Simulation summary

| compound | symmetry | case | lab value | functional | remark | result |
|---|---|---|---|---|---|---|
| Rh5Hf2Sb | #55 | - | - | r2SCAN | - | solar energy absorption of an opaque layer 45 %; visible light transmittance of a 10 nm film 17 %; spectral width of the hyperbolic regime 0.00 eV; mean imaginary part of the interband dielectric function from 800 to 2500 nm 33 |
| FeMn2S4 | #74 | - | - | HSE06 | - | calculated energy gap 0.00 eV |
| epsilon-Fe3N | - | - | volume = 10.58 Å³/atom (diffraction) | PBEsol | - | average volume per atom 9.7 Å³/atom |
| ZrV5P3 | P21/m | - | - | r2SCAN | - | V_zz(Zr) -2.35 ×10²¹ V/m²; η_Q(Zr) 0.67; abs(C_Q) for Zr 10.0 MHz; highest zero-field quadrupole resonance frequency of the Zr nuclei 2.79 MHz |
| ZnCdMg2Se4 | #156 | - | - | PET-OMat-S (machine-learned potential) | - | K_0 47 GPa |
| Li2Mg2S3O12 | #60 | H interstitial | - | HSE06 | - | ε(+/-) − E_v 4.35 eV; E_c − ε(+/-) 3.42 eV |
| AlBeNa3Si2O8 | #18 | hole transport | - | HSE06 + spin-orbit coupling | - | thermoelectric power at 900 K and a carrier density of 1e+18 cm⁻³ 830 μV K⁻¹; thermoelectric power at 900 K and a carrier density of 1e+19 cm⁻³ 631 μV K⁻¹; thermoelectric power at 900 K and a carrier density of 1e+20 cm⁻³ 432 μV K⁻¹; thermoelectric power at 900 K and a carrier density of 1e+21 cm⁻³ 230 μV K⁻¹ |
| CdAs2 | #98 | - | density = 5.8 g/cm³ (directly measured) | r2SCAN | - | density ρ 5.71 g/cm3; formation energy ΔE_cp relative to the most competing phases -31 meV/atom; atomization energy per atom 2.42 eV per atom |
| Ga2Mg5 (001) | #15 | slab thickness = 9.1 Å | - | LDA | - | WF 3.47 eV |
| Pr2ThS5 | Pnma | - | - | r2SCAN | - | electron density-of-states effective mass 0.68 m_0; effective density of states in the conduction band at room temperature 1.4e+19 cm^-3; energy difference between the first and second conduction bands 0.41 eV; hole effective mass m_h* 0.98 m_0; m_dh* 1.3 m_0; N_V (300 K) 3.6e+19 cm^-3 |
| AgRb2AsS4 (001) | #2 | top layer S, then Rb, from the bulk band edges | - | HSE06 | - | VBM depth below vacuum 5.02 eV |
| Al3InO4 | Amm2 | - | - | PBEsol | - | mean electronic dielectric constant ε_∞ 4.615; directionally averaged long-wavelength refractive index 2.148 |
| Zn2CuMgSr2 | #72 | - | - | r2SCAN | - | plasma frequency ω_p 3.47 eV; v_F,rms 4.87 ×10⁵ m/s; λ × ρ_0 21.7 ×10⁻¹⁶ Ω m²; smallest intraband plasma frequency 2.26 eV; Drude plasma energy (maximum over directions) 4.36 eV; resistivity–mean free path product along the best axis 14.7 ×10⁻¹⁶ Ω m² |
| Ga2AlPBi2 | I-4m2 | - | - | OFR2 | - | density of states within about 0.2 eV of the Fermi energy 0.030 states/eV per atom |
| Al4Au3ScLa2 | #115 | - | - | r2SCAN | - | occupation n_5d per La atom 2.2; occupied La 5d band center relative to the Fermi level -2.02 eV; occupation n_4f per La atom 0.1; occupied La 4f band center relative to the Fermi level -1.54 eV; occupation n_3d per Sc atom 1.8; occupied Sc 3d band center relative to the Fermi level -1.41 eV |
| α-W(110) on a cubic Fe(110) substrate | - | - | - | r2SCAN+rVV10 | - | work of separation per unit area 5.63 J/m²; shortest film–substrate distance 2.53 Å; ΔΦ (W relative to Fe) -0.285 eV |
| Ni2PtMo | #139 | - | - | GAM | - | density of states within about 0.2 eV of the Fermi energy 0.872 states/eV per atom; mean magnitude of the group velocity on the Fermi surface 3.119 10⁵ m/s; total-energy difference E − E_I-4m2 43.49 meV/atom |
| Ni3Nb | #59 | - | - | mTASK | doubtful: the run may have ended in a false, metastable or unconverged electronic or spin state | density of states within about 0.2 eV of the Fermi energy 0.588 states/eV per atom |
| chalcopyrite-type ZnSiP2 | - | native P interstitial | - | r2SCAN with HSE06 band edges | - | zero-phonon line for electron capture in charge state +1 1.04 eV; reorganisation energy λ for electron capture by a centre of charge +1 0.81 eV |
| MoNb4Zr | #12 | - | - | r2SCAN | - | reflectance at a wavelength of 450 nm 56 %; reflectance at a wavelength of 550 nm 57 %; reflectance at a wavelength of 633 nm 61 %; reflectance at a wavelength of 650 nm 61 % |
| SnAcRbS3 | #11 | - | - | r2SCAN+rVV10 | - | V_zz(Rb) -3.30 ×10²¹ V/m²; η_Q(Rb) 0.27; abs(C_Q) for Rb 10.7 MHz; highest zero-field quadrupole resonance frequency of the Rb nuclei 5.39 MHz; V_zz(Ac) 20.1 ×10²¹ V/m²; η_Q(Ac) 0.80 |
| Sr2TiNbO6 | P4/mmm | - | - | r2SCAN+U | - | abs(C_Q) for Ti 7.18 MHz; highest zero-field quadrupole resonance frequency of the Ti nuclei 1.54 MHz; V_zz(Nb) 1.48 ×10²¹ V/m²; η_Q(Nb) 0.00; abs(C_Q) for Nb 11.5 MHz; highest zero-field quadrupole resonance frequency of the Nb nuclei 1.91 MHz |
| W2V | #164 | - | - | r2SCAN | - | density ρ 15.44 g/cm3; atomization energy per atom 6.97 eV per atom; electronic DOS g(E_F) 0.461 per eV per atom |
| Pb4RaS5 | #71 | - | - | r2SCAN+rVV10 | - | formation energy relative to the convex hull 23 meV/atom; atomization energy per atom 3.92 eV per atom; density ρ 7.19 g/cm3; formation enthalpy with spin-orbit coupling -0.874 eV per atom |